SiO2-doped In2O3 glass (21.4 mol% SiO2); r2SCAN+rVV10 (remark: a learned potential made the glass); electronic contribution to the dielectric constant 4.16; ε(0) 15.2
Pd2InAl (P4/mmm); r²SCAN; hyperbolic bandwidth 0.00 eV; C* value in CIELAB colour space 4; lightness index L* 72; red–green coordinate a* 3; yellowness (b*) -2; smallest principal plasma frequency ħω_p 6.86 eV
GaCu2BSe4 (I-4); HLE16; ⟨ε_∞⟩ 7.037; directionally averaged long-wavelength refractive index 2.653
VN (I41md), (110) surface, 5.6 Å film; GGA-PBEsol; surface formation energy 3.5 J m-2
ordered SrGe0.75Si0.25 (Pmm2); r²SCAN (remark: metallic, and in good metals electrons carry most of the heat); ratio of bulk modulus to shear modulus 1.37; speed of sound (longitudinal) 4.43 km/s; shear-wave speed c_s 2.69 km/s; average speed of sound 2.98 km/s; T_D 290 K; κ_L,min 0.59 W/m·K
ordered Ba0.2Sr0.8O (I4/m); r²SCAN; ΔE_f -2.9 eV per atom
Zn3Fe13 (Amm2); PBEsol+DMFT at 600 K with a fixed double counting; magnetic-ion contribution to the states at the poorer edge of the DMFT gap (0 if there is no gap or a wide band sets it) 0.00 %; mean persistent Fe moment (DMFT) 1.83 μ_B
VSTe (P2/m); PBEsol+DMFT; largest long-lived d-shell local moment in the paramagnetic state 0.893 μ_B; largest instantaneous d-electron local moment 2.009 μ_B; mass enhancement m*/m 1.745
PdNi3Si4 (P21/m); r²SCAN; ΔE_f -0.5 eV per atom
TaIrCsO6 (Imma); r²SCAN; atomic volume 15 Å³/atom
Co2USi2 (I4/mmm); r²SCAN; PDOS(E_F) of uranium 6d orbitals per eV per atom of U 0.32; PDOS(E_F) of uranium 5f orbitals per eV per atom of U 1.11; PDOS(E_F) of cobalt 3d orbitals per eV per atom of Co 0.45; PDOS(E_F) of silicon 3p orbitals per eV per atom of Si 0.15
Mg3Zn2Ga9 (Immm); r²SCAN; elastic constant C11 110 GPa; elastic constant C12 52.7 GPa; elastic constant C13 35.6 GPa; elastic constant C22 80.3 GPa; elastic constant C23 50.8 GPa; elastic constant C33 96.6 GPa
GaIn2Pd8 (Immm); r²SCAN; density of states at the Fermi level 0.29 per eV per atom
Al5Co2Zr (I4/mmm); r²SCAN; average on-site plus induced spin moment μ_s per Co 0.24 μ_B
C5H5AuClOP (Fdd2); r2SCAN+rVV10; atomic volume 12 Å³/atom; vs experiment: volume 12.69 Å³/atom (103 K, diffraction)
Zn2BeMgTe4 (P3m1); r2SCAN+D3(BJ)-ATM; atomic volume 28 Å³/atom
CeLi2NaSb2 (P-3m1), 121Sb Mössbauer spectrum; r²SCAN; δ(Sb) relative to InSb 1.53 mm/s; antimony nuclear quadrupole coupling e²Qq -0.92 mm/s; V_zz(Sb) 2.10 ×10²¹ V/m²; asymmetry parameter of the electric field gradient at Sb 0.01
Cu6Ni6Sr (Immm); r²SCAN; V_zz(Sr) 0.96 ×10²¹ V/m²; asymmetry parameter of the electric field gradient at Sr 0.85; absolute value of eQV_zz/h at the strontium nucleus 7.09 MHz; Sr NQR frequency ν_NQR (highest line) 1.11 MHz
Zn2CuPd6 (Fmmm), (100) face, 6.0 Å film; HSE; theoretical energy gap 0.0 eV
Ag2HgSeI2 (Cmc21); r2SCAN+rVV10; energy above the convex hull 7 meV/atom; cohesive energy per atom 2.37 eV per atom; density ρ 6.52 g/cc; E_form (SOC) -0.252 eV per atom
YSb3O9 (P21/m), at 300 K; r²SCAN; cubic anharmonic force as a percentage of the harmonic force at classical thermal displacements 13; percentage contribution of four-phonon processes to the scattering of heat-carrying phonons 3; coherences' conductivity κ_C as a percentage of total lattice thermal conductivity 3
rhombohedral NbLiO3 (R3c); r2SCAN+rVV10; static dielectric constant 34; vs experiment: static permittivity 28 (single crystal, along polar axis)
Ba2Sr9Ca (P4/mmm); r²SCAN; PDOS(E_F) of barium 5d orbitals per eV per atom of Ba 0.99; PDOS(E_F) of strontium 4d orbitals per eV per atom of Sr 0.63; PDOS(E_F) of calcium 3d orbitals per eV per atom of Ca 0.30
anticotunnite Cs2S; r²SCAN; theoretical minimum vertical band gap 2.746 eV
C28H40O2 (P-1); HSE; theoretical lowest direct bandgap 2.04 eV; bandgap calculated with spin–orbit coupling (SOC) 1.98 eV
layered perovskite Nb2Ca2O7 (P21); r²SCAN; elastic constant C11 299 GPa; elastic constant C12 86.1 GPa; elastic constant C13 66.3 GPa; elastic constant C22 219 GPa; elastic constant C23 72.0 GPa; elastic constant C33 178 GPa
Mn3Ni (Pmmn); r²SCAN; mean net atomic charge of Mn from Bader analysis 0.26 e; mean net atomic charge of Ni from Bader analysis -0.78 e
CeThSe2 (I41/amd); r2SCAN+rVV10; magnitude of the spin contribution to the cerium magnetic moment in the presence of SOC 0.99 μ_B
La8As4Se3S (R-3m); r2SCAN+rVV10; La 5d orbital occupancy per atom 2.0; La 4f orbital occupancy per atom 0.2; band center ε_4f − E_F of occupied La states -2.35 eV; As 4s orbital occupancy per atom 1.5; band center ε_4s − E_F of occupied As states -10.55 eV; As 4p orbital occupancy per atom 3.7
VO (Pmmn); HSE; ΔE_f -2.5 eV per atom; vs experiment: VO (cubic, Fm-3m): formation enthalpy -432 kJ/mol
ordered GeS0.75Se0.25 (Pmm2); r2SCAN+rVV10; ΔE_f -0.2 eV per atom
R-3m HgIn(11-20) on I-42d ZnSnSb2(100); r2SCAN+rVV10; minimum distance across the interface d_min 2.71 Å; interface dipole -0.35 eV